Experiment gives Ni3B7IO13 (F-43c, Z = 8, diffraction) a cell volume of 1735 Å³.
Experiments find that Sr2TiO4 (tetragonal layered perovskite, I4/mmm, 14 atoms per cell, powder, from SrCO3 + TiO(OH)2, annealed 1100 C, X-ray diffraction) has a cell volume of 188.7 Å³.
Experiment gives PrSn3 (Pm-3m, Z = 1, 278 K, X-ray diffraction) a cell volume of 104.8 Å³.
Experiment gives H10C6N8O5 (P-1, Z = 2, 150 K, diffraction) a cell volume of 519 Å³.
Experiment gives MnI2 (CdI2 type (C6), P-3m1, 3 atoms per cell) a cell volume of 102.9 Å³.
Experiment gives NbSe2 (P-6m2, Z = 4, refined powder X-ray diffraction) a cell volume of 258.7 Å³.
Experiments find that NdS (NaCl type, Fm-3m, 8 atoms per cell) has a cell volume of 184.2 Å³.
Experiment gives InNi21B20 (Pm-3m, Z = 1, 293 K, diffraction) a cell volume of 369.1 Å³.
Experiments find that AlP (F-43m, Z = 4) has a cell volume of 163.1 Å³.
Experiments find that Rb2PtC2 (P-3m1, Z = 1, diffraction) has a cell volume of 130.4 Å³.
Experiments find that MnRh2O4 (spinel, Fd-3m, Z = 8) has a cell volume of 638.9 Å³.
Experiment gives H4C4N3Cl (P21/c, Z = 4, 125 K, diffraction) a cell volume of 535 Å³.